1. InAu$_{6}$Ti$_{2}$ (C2/m): DFT (r2SCAN) small-sphere absorption in water over the 400–700 nm range 12 μm²/μm³, small-sphere absorption in water over the 700–1350 nm range 4.1 μm²/μm³
2. L21 GaTiNi$_{2}$: DFT (r2SCAN) median phonon energy weighted by contribution to the resistivity at 77 K 9.8 meV
3. MgTi8O16 (P1): hybrid DFT (HSE06) computed band gap E$_{g}$ 1.18 eV
4. Si$_{1-x}$Ge$_{x}$ (x = 0.0625)/Si$_{1-x}$Ge$_{x}$ (x = 0.625) interface (substrate: Si$_{0.9375}$Ge$_{0.0625}$(001)): HSE06+SOC band offset CBM(second layer) − CBM(first layer) 0.217 eV, band offset VBM(first layer) − VBM(second layer) -0.589 eV, computed E$_{g}$(first layer) 1.094 eV, computed E$_{g}$(second layer) 0.722 eV
5. Ba2PdAg3 (Fmmm): DFT (r2SCAN) average Ba Bader charge 1.29 e, average Pd Bader charge -0.89 e, average Ag Bader charge -0.56 e
6. HgMg3S3Te (R3m): mTASK hole effective mass (harmonic mean over directions) 0.351 m_e
7. CuMoTi$_{2}$ (P4/mmm): DFT (r2SCAN) average Bader volume of Ti 10.8 Å^3, average Bader volume of Mo 20.6 Å^3, average Bader volume of Cu 18.1 Å^3
8. amorphous Hf60Ta29Al11 oxide: r²SCAN+rVV10 (remark: a learned potential made the glass) ρ 8.41 g/cm3
9. P63/mcm Ti5Si3(10-10) on I23 Bi12GeO20(110): r²SCAN+rVV10 (remark: this method failed a lab check: work of separation) work of separation W$_{sep}$ 3.80 J m-2
10. In$_{2}$BaF$_{8}$ (C2/m), electrons as charge carriers: r²SCAN+SOC Seebeck coefficient at 300 K and a carrier concentration of 1e+18 cm⁻³ -401 μV/K, Seebeck coefficient at 300 K and a carrier concentration of 1e+19 cm⁻³ -210 μV/K, Seebeck coefficient at 300 K and a carrier concentration of 1e+20 cm⁻³ -67 μV/K
11. Hf$_{18}$Al$_{3}$Ca$_{2}$N$_{23}$ (R3m): DFT (r2SCAN) net magnetization 0.00 Bohr magnetons per atom
12. Cu$_{3}$AuPd (C2/c): HSE12 density of states N(E) averaged over approximately E$_{F}$ ± 0.2 eV 0.208 states/eV per atom
13. ordered Ga$_{0.6}$Al$_{0.4}$P$_{0.8}$Sb$_{0.2}$ (Imm2), +4.5% biaxial strain in the (001) plane: hybrid DFT (HSE06) longest Ga–neighbour distance in the first coordination sphere 2.610 Å, out-of-plane strain ε$_{⊥}$ for the (001) orientation -4.207 %
14. SnAuCe (P6$_{3}$/mmc): DFT (r2SCAN) maximum integrated spin magnetization within an atomic sphere 1.08 μB, energy difference E$_{non}$-AM − E$_{AM}$ between the most stable non-altermagnetic and altermagnetic orders -1.0 meV per magnetic atom
15. ordered Hg$_{0.5}$Cd$_{0.5}$S (P$\bar{4}$m2): r²SCAN+rVV10 shifted to the HSE06 gap computed optical absorption onset relative to E$_{g}$ 0.02 eV, E$_{onset}$ (direct absorption, α = 10/μm) 2.51 eV, coefficient of direct absorption for 589 nm light 7.7 per μm, η$_{max}$ of an ideal 0.5 μm thick solar cell (direct transitions only) 32.1 %
16. Rh$_{5}$Mn$_{4}$Mg (P4/mmm): DFT (r2SCAN) closest Mn–Rh contact distance 2.60 Å, closest Mg–Rh contact distance 2.68 Å
17. Ga$_{4}$Rh$_{4}$Sr$_{3}$ (I$\bar{4}$3m): DFT (r2SCAN) modulus of rigidity (G) 36.8 GPa, elastic modulus (E) 97.4 GPa, Poisson ratio 0.32, mass density 6.82 g/cm3, B 91.9 GPa, universal elastic anisotropy index 0.01
18. Cu$_{2}$BiSe$_{3}$ (C2/m): r²SCAN+rVV10 centroid of the occupied Se 4p PDOS (E$_{F}$ = 0) -2.93 eV
19. Cd2GeSiP4 (I-4), Ge vacancy, in the growth that favours it most: r²SCAN with HSE06 band edges defect formation energy at the valence band maximum (q = +3) 1.51 eV, defect formation energy at the valence band maximum (q = +2) 1.00 eV, defect formation energy at the valence band maximum (q = +1) 1.62 eV, defect formation energy at the valence band maximum (q = 0) 2.25 eV, defect formation energy at the valence band maximum (q = -1) 3.86 eV, defect formation energy at the valence band maximum (q = -3) 7.16 eV
20. ordered InAs$_{0.5}$Sb$_{0.5}$ (Pmm2): hybrid DFT (HSE06) computed band gap E$_{g}$ 0.00 eV; vs expt.: InAs0.5Sb0.5 (alloy, zinc blende, F-43m): band gap 0.11 eV (film, 5 K, magneto-infrared transmission)
21. ordered YNiGe$_{0.5}$Si$_{0.5}$ (P$\bar{6}$m2), on the lattice of La2Ni2GeSi: hybrid DFT (HSE06) density of states N(E) averaged over approximately E$_{F}$ ± 0.2 eV 0.536 states/eV per atom
22. CaZr2TeO8 (Cmmm): DFT (r2SCAN) root-mean-square displacement of Ca along one axis at 298 K 0.080 Å, root-mean-square displacement of Zr along one axis at 298 K 0.064 Å, root-mean-square displacement of Te along one axis at 298 K 0.051 Å, root-mean-square displacement of O along one axis at 298 K 0.084 Å
23. GaSnSbSe5 (C2/m), no spin: r²SCAN+rVV10 computed band gap E$_{g}$ 0.22 eV
24. AlCaAs (Pnma): DFT (r2SCAN) ε″ (interband, 3 eV) 16, ε″ (interband, 5 eV) 9.0